| compound | symmetry | system | method | cell volume per atom [A^3/atom] | measured |
|---|---|---|---|---|---|
| Ba3FeBi2O9 | P-3m1 | at 3 GPa | PET-OMat-S (machine-learned potential) | 15.2 | - |
| ilmenite CdSnO3 | R-3 | +1% uniaxial strain along [11-20] | DFT (LDA) | 12.8 | - |
| WTiSn2Te8 | C2/m | - | DFT (r2SCAN) | 32.1 | - |
| YScNi | C2/m | - | DFT (r2SCAN) | 22.2 | - |
| Na₂PSe₂S | C2/m, no. 12 | - | r²SCAN+rVV10 | 24.4 | - |
| Al3B3N3SbP2 | P31m | - | hybrid DFT (HSE06) | 12.3 | - |
| CePaN₂Se | I4mm, no. 107 | - | DFT (r2SCAN) | 18.9 | - |
| intermetallic V₂CoPt₆ | Fmmm, no. 69 | - | DFT (r2SCAN) | 14.4 | - |
| NaAlPb₂O₆ (sodium aluminum lead oxide) | R3, no. 146 | - | DFT (r2SCAN) | 12.2 | - |
| ZnGa₂S₂TeSe | P1, no. 1 | - | DFT-PBEsol | 23.7 | - |
| Ba₂ZnAl₄Ge₃ (barium zinc aluminum germanide) | P4̄m2, no. 115 | - | DFT (r2SCAN) | 22.7 | - |
| Ni2TiSn | Fm-3m | - | rev-vdW-DF2 | 14.1 | volume = 14.11 Å³/atom (diffraction) |